First-principles data

tetragonal Ti<sub>2</sub>CuAl in P4/mmm, #123 by EAM (force field) → volume 16.0 Å³/atom
orthorhombic NbMn<sub>2</sub>B<sub>2</sub>C in Cmmm, #65 by PBE → density 6.97 g/cm³, cohesive energy 6.35 eV/atom, states at Fermi level 0.50 per eV per atom
CsRbPa2Se6 in P21/m by r2SCAN → energy of formation -1.61 eV/atom
tetragonal Ga<sub>2</sub>AlP<sub>3</sub> in I-4m2, #119 by PBEsol (remark: without LO-TO splitting) → top optical phonon 445 cm-1
trigonal CaMg<sub>2</sub>Bi<sub>2</sub> in P-3m1, #164 by PET-OMAD-S (machine-learned potential) → volume 29.4 Å³/atom; vs experiment: volume 29.57 Å³/atom (173 K, diffraction)
A15 Zr<sub>3</sub>Sn by PBEsol → volume 21.5 Å³/atom; vs experiment: volume 22.31 Å³/atom (diffraction)
SrNi3O6 in C2/m, double counting: following, kelvin: 600 by PBEsol+DMFT at 600 K, paramagnetic → paramagnet's gap by DMFT 0.9 eV, paramagnet's largest lasting local moment along one axis by DMFT 1.8 μB, largest instantaneous local moment along one axis by DMFT 1.84 μB
Lu3RuH8 in Pm-3m by PBE → density 9.28 g/cm³, energy above competing phases 154 meV/atom, cohesive energy 3.51 eV/atom, states at Fermi level 0.39 per eV per atom
rhombohedral calcium cyanamide (CaCN<sub>2</sub>) in R-3m, #166 by PBEsol → lowest optical phonon at the zone centre (negative if imaginary) 249.6 cm⁻¹, mean lattice thermal conductivity at 300 K 16.39 W/(m K), lattice thermal conductivity across the c axis at 300 K 15.61 W/(m K), lattice thermal conductivity along the c axis at 300 K 17.93 W/(m K), mean lattice thermal conductivity at 300 K with a single isotope of each element 16.60 W/(m K)
monoclinic ordered Si<sub>0.5</sub>Ge<sub>2.5</sub>N<sub>4</sub> in Pm, #6, neutral nitrogen vacancy (site 1 of 8), relative to the pure elements, supercell of 28 atoms by PBEsol → defect formation energy 3.55 eV
trigonal NbAl in P-3m1, #164 by PBEsol → density 5.864 g/cm³, mean distance to the nearest neighbour 2.817 Å, lattice constant a 2.896 Å, lattice constant c 9.349 Å, mean distance from the Nb site to its 12 nearest neighbours 2.914 Å
Ca2Cu2I in P-6m2 by r2SCAN+rVV10, from the optical spectrum → plasma energy of the free electrons 4.08 eV
trigonal Nd<sub>2</sub>TeS<sub>2</sub> in P-3m1, #164 by HSE06 (remark: 4f levels left out) → calculated least direct gap 2.75 eV
tetragonal CaOsSi<sub>3</sub> in I4mm, #107 by PBEsol → mean linear thermal expansion at 300 K in the full quasi-harmonic approximation by PBEsol 10.5 10⁻⁶/K, share of the other modes' expansion at 300 K that stiffening modes cancel, by PBEsol 4 %
rhombohedral zinc germanium nitride (ZnGeN<sub>2</sub>) in R-3m, #166, -2.4% equibiaxial strain in (0001) by PBE0@PBE → calculated smallest direct gap 3.155 eV; vs experiment: unstrained ZnGeN2 (Pna21): band gap 3.4 eV (photoluminescence)
orthorhombic SrPdIn<sub>4</sub> in Cmcm, #63 by r2SCAN, from the optical spectrum → plasma energy of the free electrons 5.01 eV